Computed values

formula & space group & system & theory & remark & result & experimental value \\
\hline
SrCuCmSe₃ & No. 63 & - & r²SCAN+rVV10 & - & calculated least direct gap 1.68 eV & - \\
spinel CdCr2S4 & Fd-3m & - & r²SCANh & - & spin moment of Cr 2.85 μB & ordered moment = 3 μB (normal cubic spinel, single crystal, for Cr, 2 K, SQUID magnetometry) \\
ClKMn₁₅S₁₅ & No. 8 & - & DFT (r2SCAN) & - & calculated band gap 2.26 eV & - \\
CdSn₄Te₅ & No. 139 & - & WC & - & density of states within about 0.4 eV of the Fermi level 0.146 states/eV per atom & - \\
BiIn₂Pd₅ & No. 139 & - & DFT (r2SCAN) & - & calculated band gap with spin-orbit coupling 0.00 eV & - \\
Ag3LaGa2O6 & C2/m & -1% uniaxial strain along [100] & DFT (LDA) & - & calculated smallest direct gap 1.045 eV & - \\
RaSrTe₂ & No. 166 & - & r²SCAN+rVV10 & - & mean Bader charge (Ra) 1.43 e; mean Bader charge (Sr) 1.50 e; mean Bader charge (Te) -1.46 e & - \\
F_i at the CoSi₂(001)/Si₀.₅Ge₀.₅(001) interface & - & 1.62×10¹⁴ per cm² & hybrid DFT (HSE06) & another sort of site lies lower; the contact is strongly strained; a lone dopant may differ; an idealized interface; the same calculation in r2SCAN failed its lab check & energy relative to the main interface site (as an interstitial, in the interior of Si0.5Ge0.5) 1.35 eV; energy relative to the main interface site (in place of Ge, in the first atomic layer of Si0.5Ge0.5) -0.09 eV; energy relative to the main interface site (as an interstitial, in the interface) 0.00 eV; energy relative to the main interface site (as an interstitial, in the interior of CoSi2) 1.99 eV & - \\
MoNiP₂Sr & No. 119 & - & DFT (r2SCAN) & - & states at the Fermi level per eV per atom of its element (Sr 4d) 0.22; states at the Fermi level per eV per atom of its element (Mo 4d) 0.92; states at the Fermi level per eV per atom of its element (Ni 3d) 0.28; states at the Fermi level per eV per atom of its element (P 3p) 0.15 & - \\
K2PmYO4 & P2/m & - & DFT (r2SCAN) & 4f levels left out & energy above hull 7 meV/atom; density 4.67 g/cm³ & - \\
CSi₃ & No. 186 & - & r²SCAN+rVV10 & - & formation energy 0.28 eV/atom & - \\
MgO₆RuSb & No. 102 & at 600 K & DFT (r2SCAN) & - & median free path (heat carriers) 39 nm; median speed (heat carriers) 3.9 km/s; median lifetime (heat carriers) 9.4 ps & - \\
LaPt2Zn2 & I4/mmm & - & DFT (r2SCAN) & - & root mean square Fermi speed 0.70 ×10⁶ m/s; coupling weighted logarithmic mean phonon energy 6.7 meV; coupling weighted root mean square phonon energy 10 meV; lambda times mean square phonon energy 51 meV²; phonon energy below which half of lambda lies 6.7 meV; highest phonon energy 24 meV & - \\
defect chalcopyrite Ga₂S₄Zn & - & - & DFT (r2SCAN) & - & bulk modulus 51 GPa & - \\
InPt₉Sn₂ & No. 123 & - & DFT (r2SCAN) & - & bulk modulus 222 GPa & - \\
AsF₁₀Nb & No. 2 & - & r²SCAN+rVV10 & - & shear modulus 7.1 GPa; Young's modulus 18.4 GPa; Poisson ratio 0.29; density 3.59 g/cm³; hydrostatic bulk modulus 14.0 GPa; universal anisotropy index 1.2 & - \\
ZrMoN & P4/nmm & -1% uniaxial strain along [110] & SCAN & - & calculated band gap 0.00 eV & - \\
AsBaK & No. 216 & - & r²SCAN-L & doubtful & hole mass (harmonic mean over directions) 1.355 m_e & - \\
stannite Cu₂S₄SnZn & - & - & DFT (r2SCAN) & - & bulk modulus 77 GPa & Cu2S4SnZn (ordered kesterite, I-4): bulk modulus = 74 GPa (300 K, high-pressure powder XRD) \\
RbGa(HPO3)2 & P63mc & - & DFT (r2SCAN) & - & electron mass (in the ab plane) 0.50 m_e; electron mass (along c) 0.91 m_e & - \\
MnSe₆V₃ & No. 146 & - & DFT (r2SCAN) & - & elastic constant (C15) 3.0 GPa & - \\
TaTe₃ & No. 11 & 2D form, 2 layers & r²SCAN+D3(BJ) & - & cleavage energy 0.47 J/m2 & - \\
IrNi₂PdSi₂ & No. 99 & - & DFT (r2SCAN) & - & plasma frequency 3.68 eV; rms Fermi velocity 4.40 ×10⁵ m/s; resistivity times mean free path 16.8 ×10⁻¹⁶ Ω m²; lowest plasma frequency 3.32 eV; highest plasma frequency 3.85 eV; resistivity times mean free path along best axis 15.8 ×10⁻¹⁶ Ω m² & - \\
CoMg₆O₈Zn & No. 123 & - & r²SCAN+U & - & mean phonon frequency (Mg) 342 cm-1; mean phonon frequency (Zn) 185 cm-1; mean phonon frequency (Co) 224 cm-1; mean phonon frequency (O) 432 cm-1 & - \\
orthorhombic BaO₅Si₂ & - & - & DFT (r2SCAN) & - & Frohlich binding (hole) 460 meV; Frohlich binding (electron) 151 meV & - \\
(101̄0)-oriented InN₂Ti₃ surface & No. 194 & - & DFT (r2SCAN) & - & surface energy 1.58 J/m2 & - \\
CaO₆SbTa & No. 163 & at 600 K & DFT (r2SCAN) & - & median speed (heat carriers along the best direction) 2.5 km/s; median lifetime (heat carriers along the best direction) 5.2 ps & - \\
antifluorite Rb₂Te & No. 225 & - & r²SCAN+rVV10 & - & mean Bader basin volume (Rb) 33.3 Å³; mean Bader basin volume (Te) 69.8 Å³ & - \\
Au₆GeSr & No. 166 & - & DFT (r2SCAN) & - & formation energy -0.28 eV/atom & - \\
CoO₆TeZn₂ & No. 15 & - & r²SCAN+U & - & hole mass (along c) 17 m_e; hole mass (along b) 26 m_e & - \\
Al₅GaN₂P₄ & No. 8 & - & DFT (LDA) & - & volume 16.2 Å³/atom & - \\
Rb2NaRh3F12 & R-3m & - & r²SCAN shifted to the HSE06 gap & - & refractive index at 589 nm (across c) 1.71; refractive index at 589 nm (along c) 1.63 & - \\